Experimental results

SiO2 (C2221, 24 atoms per cell, diffraction) by measurement -> volume of the unit cell 361.9 Å³
NpAl2 (Fd-3m, 24 atoms per cell, X-ray diffraction) by measurement -> volume of the unit cell 471.8 Å³
Tm (P63/mmc, 2 atoms per cell, diffraction) by measurement -> volume of the unit cell 60.2 Å³
RbSr2Nb3O10 (P4/mmm, 16 atoms per cell, diffraction) by measurement -> volume of the unit cell 231.6 Å³